LiGdSi2N4 [Pc] by an estimate of Ce³⁺'s light (r2SCAN+U ΔSCF and a learned potential's force constants, scaled to measurement) → predicted energy of the 5d–4f luminescence of Ce³⁺ 2.53 eV
SrCa₂AlO₄F [I4/mcm] by an estimate of Ce³⁺'s light (PBEsol ΔSCF and a learned potential's force constants, scaled to measurement) → predicted energy of the 5d–4f luminescence of Ce³⁺ 2.95 eV